Simulation summary

Within PBEsol, at the ground state's structure, CaAl2SiO6 (P21/c) is found to have an estimated energy of the trivalent cerium 5d state below the bottom of the conduction band of 0.62 eV. C13H4O2S5 (P-1) was studied in r2SCAN+rVV10 shifted to the HSE06 gap, where its calculated E_onset − Eg equals 0.23 eV, its photon energy hν at the 10 per micron onset of direct absorption equals 2.48 eV, its α at 589 nm (direct transitions only) equals 4.7 per μm and its ideal solar cell efficiency for a 0.5 μm thick absorber with direct absorption only equals 26.1 %. Within r2SCAN meta-GGA, Ba2EuNbO6 (C2/c) is found to have a magnetic polarization J of 0.45 T. Within r2SCAN with HSE06 band edges, Mg replacing Al (Mg_Al) in Ga7AlO12 (P-1) (remark: further charges may be stable) is found to have a zero-phonon transition energy for electron capture by the q = 0 defect of 3.13 eV, a lattice relaxation energy for electron capture by the 0 charge state of 1.08 eV, a mean phonon energy Eph for capture of an electron by the 0 charge state of 60 meV, a HR factor S, lower limit (e⁻ capture, charge state 0) of 17.9, a classical energy barrier to non-radiative electron capture by the defect in charge state 0 of 0.97 eV and a PL band maximum ħω_max for radiative capture of a CBM electron in charge state 0 of 2.05 eV. Ti2PtAl3 (Cmmm) was studied in DFT (PBEsol), where its N(E) within ~0.2 eV of EF equals 0.690 states/eV per atom. Within r2SCAN meta-GGA, HfCu6Zn5 (Cmmm) is found to have a color coordinate L* of 84, a CIELAB a* of -1, a CIE 1976 b* coordinate of 2 and a C*ab of 2. Within r2SCAN + SOC, Y4N2SeS2 (C2/m) is found to have a thermoelectric power of the undoped crystal along its lowest-resistivity direction at 900 K of 1051 uV/K, an intrinsic thermopower along the second most conductive direction at 900 K of -585 uV/K and an undoped Seebeck coefficient along the third-best conducting direction at 900 K of -637 uV/K. Y3Co2Ni7 (R-3m) was studied in r2SCAN meta-GGA, where its m(Co) equals 1.78 μB. W on Bi's site in Bi2W2O9 (Pbcn) was studied in r2SCAN with HSE06 band edges (remark: further charges may be stable), where its triple donor level (2+/3+) above Ev equals 2.66 eV and its triple donor level (2+/3+) below Ec equals 0.90 eV. TlHgBr5 (C2/c) was studied in r2SCAN+rVV10, where its principal EFG component Vzz at the Tl site equals 13.3 ×10²¹ V/m² and its asymmetry parameter η of the Tl EFG tensor equals 0.95. N-type conduction in YCuMgSe3 (P21/m) was studied in r2SCAN + SOC (remark: The undoped crystal's own electrons and holes change the coefficient by 10 μV/K or more up to 10¹⁸ per cm³ at 900 K, and the second set's often at heavier doping and lower temperature too. Those values hang on the gap, and on giving electrons and holes the same relaxation time. r2SCAN usually makes a gap too narrow), where its maximum power factor per unit relaxation time (PF/τ) at 300 K equals 3.4 ×10¹⁰ W/(m K² s), its maximum power factor per unit relaxation time (PF/τ) at 600 K equals 9.1 ×10¹⁰ W/(m K² s) and its maximum power factor per unit relaxation time (PF/τ) at 900 K equals 17 ×10¹⁰ W/(m K² s). Pt5GaSi (P4/mmm) was studied in r2SCAN meta-GGA, where its DOS at EF with SOC equals 0.48 per eV per atom. Within r2SCAN meta-GGA, rhombohedral chromic sulfide is found to have a highest phonon frequency ω_max of 387 cm^-1, a frequency of the highest longitudinal optical (LO) mode at the Γ point of 377 cm^-1, a DOS-weighted average phonon frequency ωav of 255 cm^-1, a Debye temperature ΘD based on the mean phonon frequency ⟨ω⟩ of 490 K, a width of the widest forbidden frequency range between phonon bands of 11 cm^-1 and a zero-point energy of 47.5 meV/atom. Within DFT (PBEsol), Fe12PdPt3 (Im-3m) is found to have a B0 of 187 GPa. Within r2SCAN meta-GGA, the (0001) facet of TiBi (P63/mmc) (outermost layer a half layer of Bi, subsurface Ti) is found to have an outward displacement of the outermost Bi atoms relative to the slab centre of 0.18 Å. CaMgAl (Pmmn) was studied in r2SCAN meta-GGA, where its Mg quadrupolar coupling constant CQ (absolute value) equals 3.68 MHz, its highest ν_NQR(Mg) equals 1.01 MHz, its principal EFG component Vzz at the Al site equals 1.62 ×10²¹ V/m², its asymmetry parameter η of the Al EFG tensor equals 0.59, its Al quadrupolar coupling constant CQ (absolute value) equals 5.74 MHz and its highest ν_NQR(Al) equals 1.63 MHz. Measurements on Gd2O3 (Ia-3) find a bulk modulus of 125 GPa (powder, equation of state). Gd2O3 (gadolinium sesquioxide) (C2/m) was studied in r2SCAN meta-GGA, where its B0 equals 136 GPa. N-type conduction in BaAgBiSe3 (P21/m) was studied in r2SCAN + SOC (remark: The undoped crystal's own electrons and holes change the coefficient by 10 μV/K or more up to 10¹⁸ per cm³ at 600 K and up to 10¹⁹ at 900 K, and the second set's often at heavier doping and lower temperature too. Those values hang on the gap, and on giving electrons and holes the same relaxation time. r2SCAN usually makes a gap too narrow. HSE06 gives these bands a gap of 1.00 eV), where its 300 K Seebeck coefficient when doped to 1e+18 carriers per cubic centimeter equals -449 uV/K, its 300 K Seebeck coefficient when doped to 1e+19 carriers per cubic centimeter equals -255 uV/K, its 300 K Seebeck coefficient when doped to 1e+20 carriers per cubic centimeter equals -82 uV/K and its 300 K Seebeck coefficient when doped to 1e+21 carriers per cubic centimeter equals -6 uV/K. Within r2SCAN+rVV10 and r2SCAN, Ba2MgZrS5 (Cmc21) is found to have an electron polaron coupling constant α of 2.61, an electron polaron stabilization energy of 79 meV, a polaron-renormalized electron effective mass of 1.3 m_e, a Fröhlich polaron coupling constant for holes of 3.17 and an E_bind of the hole polaron of 96 meV. Within DFT (PBEsol), NpNi2Ge2 (P4/mmm) ([001] axis strained uniaxially by +0.5%) is found to have a cell volume per atom of 15.5 A^3/atom. Within r2SCAN meta-GGA, Pd2AuGa4 (C2/m) is found to have a per-atom electron population of the occupied Pd(4d) states of 9.2, an occupied Pd 4d band center relative to the Fermi level of -3.73 eV, a per-atom electron population of the occupied Au(5d) states of 9.5, an occupied Au 5d band center relative to the Fermi level of -5.15 eV, a per-atom electron population of the occupied Ga(4s) states of 1.2 and an occupied Ga 4s band center relative to the Fermi level of -6.43 eV. Within r2SCAN meta-GGA, Zr2CoCuSn2 (P3m1) is found to have a shear modulus μ of 69.2 GPa, an elastic modulus of 173 GPa, a transverse contraction ratio of 0.25, a mass per unit volume of 8.04 g/cm3, a bulk modulus under hydrostatic loading of 114 GPa and a universal anisotropy index A^U of 0.22. Within r2SCAN+U, MnGaIrO6 (C2/c) is found to have a per-atom electron population of the occupied Ir(5d) states of 6.1, a centroid of the occupied Ir 5d PDOS (E_VBM = 0) of -4.83 eV, a per-atom electron population of the occupied O(2p) states of 4.9 and a centroid of the occupied O 2p PDOS (E_VBM = 0) of -3.70 eV. PdAl2 (Fm-3m) (applied [110]–[001] shear of +6.75%) was studied in PET-MAD-S 1.6 (machine-learned potential), where its lowest optical phonon frequency at Γ (imaginary shown as negative) equals 226.6 cm^-1.